Calculated properties

Within vdW-DF-cx, GeAs4Se7 (P-3m1) is found to have a mass density of 5.71 g/cm3 and an energy relative to the most stable decomposition products of 2 meV per atom.

Within DFT-HSE06, the neutral Sn vacancy in La2SnGe2 (P4/mbm) (periodic cell with 30 atoms) is found to have an average DOS within approximately ±0.4 eV of the Fermi level of 0.348 states/eV per atom.

Within DFT-r2SCAN, Ni4Ge3Te (Pmm2) is found to have an unscreened intraband plasma energy of 5.27 eV, a minimum unscreened plasma energy over polarizations of 4.59 eV, a lowest plasmon energy ħω_pl of 18.35 eV, a localized surface plasmon resonance quality factor −ε_1/ε_2 at 633 nm of 0.40, a solar-weighted absorptance of an optically thick sample of 36 % and a fraction of daylight transmitted by a 10-nm-thick film of 32 %.

Ca3Sb2 (calcium antimonide) (P-3m1) was studied in DFT-HSE06, where its total magnetic moment per atom equals 0.00 Bohr magnetons per atom.

InCoS2 (R-3m) was studied in DFT-r2SCAN, where its average DOS within approximately ±0.2 eV of the Fermi level equals 0.440 states/eV per atom, its average v_F equals 3.041 10⁵ m/s, its G_H equals 32.62 GPa, its Hill-averaged Young's modulus equals 85.34 GPa, its C11 equals 133.9 GPa and its C12 equals 67.45 GPa.

Within DFT-r2SCAN, KSbF5 (Cm) is found to have a computed lowest direct bandgap including spin-orbit interaction of 4.13 eV.

CsClF6 (R-3) (under biaxial strain of -0.8% in the (0001) plane) was studied in DFT-PBEsol, where its computed energy band gap equals 3.49 eV.

Sr3YO (Pm-3m) was studied in DFT (LDA), where its lowest optical phonon frequency at Γ (imaginary shown as negative) equals 105.7 1/cm.

Within a search for hops corrected in HSE06 (with a learned potential, which alone relaxed some or all structures), Cu2CdO4 (I4_1/a) is found to have a V_O hopping barrier E_mig for the easiest percolating pathway at the HSE06 level of 1.50 eV.

Ca2Al3Ge (Pmm2) was studied in DFT-r2SCAN, where its compression modulus equals 48 GPa.

TmPd2Sn (Fm-3m) was studied in DFT-r2SCAN, where its unscreened plasma energy ħω_pl equals 4.8 eV, its v_F,rms equals 0.62 ×10⁶ m/s, its electron–phonon coupling-weighted log-average phonon energy ħω_log equals 6.0 meV, its root-mean-square phonon energy ħω_2 weighted by electron–phonon coupling equals 7.6 meV, its λ⟨ω²⟩ equals 57 meV² and its median phonon energy weighted by α²F(ω)/ω equals 5.5 meV.

Y2Rh3Ge5 (Ibam) was studied in DFT-r2SCAN (remark: the magnetic order is undecided), where its largest site-resolved magnetic moment equals 0.11 Bohr magnetons, its magnetisation μ_0M equals 0.01 T, its abs((N_↑ − N_↓)/(N_↑ + N_↓)) at E_F equals 9 % and its energy by which FM order is favored over the best competing order equals 0.3 meV per magnetic atom.

RbCd4P2Sb (R-3m) was studied in DFT-HSE06 (remark: doubtful: the gap is so narrow that the bands may be inverted), where its directionally averaged hole effective mass (harmonic mean) equals 0.119 mₑ.

SrSnB2S6 (R-3) was studied in DFT-r2SCAN, where its vibrational free energy at 50 K equals 54 meV per atom, its vibrational free energy at 100 K equals 51 meV per atom, its vibrational free energy at 200 K equals 35 meV per atom, its vibrational free energy at 298 K equals 10 meV per atom, its vibrational free energy at 600 K equals -104 meV per atom and its vibrational free energy at 1000 K equals -310 meV per atom.

CaY3Pt4 (I4/mmm) was studied in DFT-r2SCAN, where its real dielectric function ε_1(633 nm) equals -7.0 and its Im(ε) at 633 nm equals 13.

S on N's site in Mg2VN3 (Cmc21) (site 8b at 0.15 0.18 0.58, in the growth that favours it most) was studied in r2SCAN with HSE06 band edges (remark: further charges may be stable), where its defect formation energy with E_F halfway between the VBM and CBM equals 1.28 eV.

Ag2(NO3)Cl (Pnma) was studied in r2SCAN+rVV10, where its total magnetic moment per atom equals 0.00 Bohr magnetons per atom.

Within DFT-r2SCAN, Nb3Al2C (P4_132) is found to have an Al quadrupolar coupling magnitude of 4.39 MHz, a maximum aluminum nuclear quadrupole resonance (NQR) frequency of 1.32 MHz, a carbon electric field gradient (V_zz) of -0.85 ×10²¹ V/m² and a quadrupole asymmetry parameter for carbon of 0.00.

Within DFT-r2SCAN, MgCuAg2 (I4/mmm) is found to have a Cu–Ag nearest-neighbor distance of 2.81 angstrom and a Mg–Ag nearest-neighbor distance of 2.81 angstrom.

FeGaO4 (I41md) was studied in DFT-PBEsol, where its V/N equals 9.4 Å³ per atom.

La2AuGa7 (P4mm) was studied in DFT-r2SCAN, where its imaginary part of the interband dielectric function at 3 eV equals 17 and its imaginary part of the interband dielectric function at 5 eV equals 6.7.

Within DFT-r2SCAN, Mg14ZrZn (P-6m2) is found to have an occupation n_4d per Zr atom of 4.0, a normalized first moment of the occupied Zr 4d projected density of states about E_F of -1.03 eV, an occupation n_3d per Zn atom of 10 and a normalized first moment of the occupied Zn 3d projected density of states about E_F of -7.38 eV.

Within r2SCAN+rVV10, C18H22N4O4 (P-1) is found to have a V/N of 8.6 Å³ per atom. When it is measured, the volume is 9.19 Å³/atom (120 K, diffraction).

Within DFT-r2SCAN, La4In2C (I4_1/amd) is found to have an imaginary part of the interband dielectric function at 3 eV of 11 and an imaginary part of the interband dielectric function at 5 eV of 7.3.